Simulation summary

Task: estimate the PET-OMAD-S+D3(BJ) (machine-learned potential) result for Ga$_5$NP$_4$ (space group R3m) (remark: without LO-TO splitting).
Answer: maximum zone-center phonon frequency (no LO-TO splitting) 586 1/cm

Q: What does r²SCAN+U give for Ba$_3$Mn$_2$V$_4$O$_{14}$F$_2$ (space group C2/m) (remark: without LO-TO splitting)?
A: The maximum zone-center phonon frequency (no LO-TO splitting) is 918 1/cm.

Task: estimate the DFT-PBEsol result for Rb$_2$BiSbO$_4$ (space group C2) (+1.5% uniaxial strain along [100]) (remark: without LO-TO splitting).
Answer: maximum zone-center phonon frequency (no LO-TO splitting) 584 1/cm

Q: What does DFT (LDA) give for Ca$_5$S$_4$Se (space group C2/m) (remark: without LO-TO splitting)?
A: The maximum zone-center phonon frequency (no LO-TO splitting) is 288 1/cm.

Task: estimate the DFT-HSE06 result for BaSi$_2$ (barium silicide) (space group P6/mmm) (+1% uniaxial strain along [11-20], other dimensions held) (remark: without LO-TO splitting).
Answer: maximum zone-center phonon frequency (no LO-TO splitting) 436 1/cm
As measured, BaSi2 (orthorhombic, Pnma) has a highest zone-centre phonon of 486 cm⁻¹ (film, Raman microscopy).

Q: What does DFT-PBEsol give for Mg$_2$SiO$_4$ (dimagnesium silicate) (space group Cmc2$_1$) (+2.4% biaxial strain in the (001) plane) (remark: without LO-TO splitting)?
A: The maximum zone-center phonon frequency (no LO-TO splitting) is 875 1/cm.
In the lab, unstrained Mg2SiO4 (spinel, Fd-3m) shows a highest zone-centre phonon of 837 cm⁻¹ (powder, micro-Raman).

Q: What does DFT-PBEsol give for SnHfGe$_2$ (space group P3m1) (remark: without LO-TO splitting)?
A: The maximum zone-center phonon frequency (no LO-TO splitting) is 235 1/cm.

Task: estimate the PET-OMat-S+D3(BJ) (machine-learned potential) result for Ga$_2$Al$_3$Sb$_5$ (space group I-4m2) (remark: without LO-TO splitting).
Answer: maximum zone-center phonon frequency (no LO-TO splitting) 343 1/cm

Task: estimate the DFT-PBEsol result for MgScCu$_2$ (space group Fm-3m) (+2% biaxial strain in the (111) plane) (remark: without LO-TO splitting).
Answer: maximum zone-center phonon frequency (no LO-TO splitting) 279 1/cm

Task: estimate the MACE-MPA-0 (machine-learned potential) result for Au4In2Sn3BiSb2 (space group I-42m) (remark: without LO-TO splitting).
Answer: maximum zone-center phonon frequency (no LO-TO splitting) 131 1/cm

Q: What does DFT-r2SCAN give for Pb$_2$GeO$_4$ (lead orthogermanate) (space group P4$_2$/mbc) (remark: without LO-TO splitting)?
A: The maximum zone-center phonon frequency (no LO-TO splitting) is 663 1/cm.

Task: estimate the MACE-MPA-0 (machine-learned potential) result for CaO$_3$ (space group Aea2) (remark: without LO-TO splitting).
Answer: maximum zone-center phonon frequency (no LO-TO splitting) 869 1/cm

Q: What does SevenNet-l3i5 (machine-learned potential) give for Ta$_2$CrPd$_9$ (space group P4/mmm) (remark: without LO-TO splitting)?
A: The maximum zone-center phonon frequency (no LO-TO splitting) is 204 1/cm.

Task: estimate the DFT-HSE06 result for chalcopyrite silver gallium ditelluride (+1.5% biaxial strain in the (110) plane) (remark: without LO-TO splitting).
Answer: maximum zone-center phonon frequency (no LO-TO splitting) 200 1/cm

Task: estimate the SG4 result for MgHg$_2$STe$_2$ (space group P3m1) (remark: without LO-TO splitting).
Answer: maximum zone-center phonon frequency (no LO-TO splitting) 246 1/cm

Q: What does DFT (LDA) give for AlTe (aluminium monotelluride) (space group Fm-3m) (+0.75% uniaxial strain along [001]) (remark: without LO-TO splitting)?
A: The maximum zone-center phonon frequency (no LO-TO splitting) is 157 1/cm.

Q: What does DFT-PBEsol give for LuHfZr$_2$N (space group P4/mmm) (remark: without LO-TO splitting)?
A: The maximum zone-center phonon frequency (no LO-TO splitting) is 490 1/cm.

Q: What does DFT-r2SCAN give for wulfenite (PbMoO4) (space group I41/a) (at 6 GPa) (remark: without LO-TO splitting)?
A: The maximum zone-center phonon frequency (no LO-TO splitting) is 895 1/cm.
When PbMoO4 (I41/a) at ambient pressure is measured, the highest zone-centre phonon is 866 cm⁻¹ (powder, Raman).

Task: estimate the HISS result for Ni$_3$SnN (space group Pm-3m) (-1.5% biaxial strain in the (111) plane) (remark: doubtful: the k-mesh, or the interpolation on it, may be too coarse; without LO-TO splitting).
Answer: maximum zone-center phonon frequency (no LO-TO splitting) 579 1/cm

Task: estimate the DFT-PBEsol result for PtAg$_5$ (space group P-6m2) (remark: without LO-TO splitting).
Answer: maximum zone-center phonon frequency (no LO-TO splitting) 181 1/cm

Q: What does DFT-r2SCAN give for Mg$_5$SSe$_4$ (space group I4/mmm) (-0.75% biaxial strain in the (001) plane) (remark: without LO-TO splitting)?
A: The maximum zone-center phonon frequency (no LO-TO splitting) is 320 1/cm.

Task: estimate the DFT-r2SCAN result for ZnTl$_2$SiP$_4$ (space group I-42m) (remark: without LO-TO splitting).
Answer: maximum zone-center phonon frequency (no LO-TO splitting) 440 1/cm

Q: What does DFT-r2SCAN give for Cu$_2$InAlSe$_4$ (space group I-42m) (remark: without LO-TO splitting)?
A: The maximum zone-center phonon frequency (no LO-TO splitting) is 368 1/cm.

Q: What does MACE-MPA-0 (machine-learned potential) give for Sb$_2$RuTiO$_6$ (space group C2/m) (remark: without LO-TO splitting)?
A: The maximum zone-center phonon frequency (no LO-TO splitting) is 606 1/cm.

Q: What does DFT-PBEsol give for Sn$_3$Ge$_3$S$_2$Se$_2$Te$_2$ (space group Cm) (remark: doubtful: differences from other cells or methods may come from unequal k-meshes, smearings or other settings; without LO-TO splitting)?
A: The maximum zone-center phonon frequency (no LO-TO splitting) is 214 1/cm.

Q: What does PET-MAD-S 1.6 (machine-learned potential) give for ZrTiMo$_2$Si$_2$ (space group Pmn2$_1$) (remark: without LO-TO splitting)?
A: The maximum zone-center phonon frequency (no LO-TO splitting) is 412 1/cm.

Task: estimate the DFT-PBEsol result for Co4Pd5 (space group I4/mmm) (remark: without LO-TO splitting).
Answer: maximum zone-center phonon frequency (no LO-TO splitting) 240 1/cm

Q: What does DFT-r2SCAN give for NdMnSbO (space group P4/nmm) (remark: without LO-TO splitting)?
A: The maximum zone-center phonon frequency (no LO-TO splitting) is 439 1/cm.

Task: estimate the r²SCAN+rVV10 result for Tl2TeI2Cl4 (space group I4/m) (remark: without LO-TO splitting).
Answer: maximum zone-center phonon frequency (no LO-TO splitting) 267 1/cm

Task: estimate the PET-OMat-S (machine-learned potential) result for TaSi$_4$C$_5$ (space group Cm) (remark: without LO-TO splitting).
Answer: maximum zone-center phonon frequency (no LO-TO splitting) 978 1/cm

Task: estimate the r²SCAN+rVV10 result for Sr$_6$SeS$_5$ (space group C2/m) (remark: without LO-TO splitting).
Answer: maximum zone-center phonon frequency (no LO-TO splitting) 244 1/cm

Q: What does DFT-r2SCAN give for Ba6Mg23 (space group Fm-3m) (remark: without LO-TO splitting)?
A: The maximum zone-center phonon frequency (no LO-TO splitting) is 250 1/cm.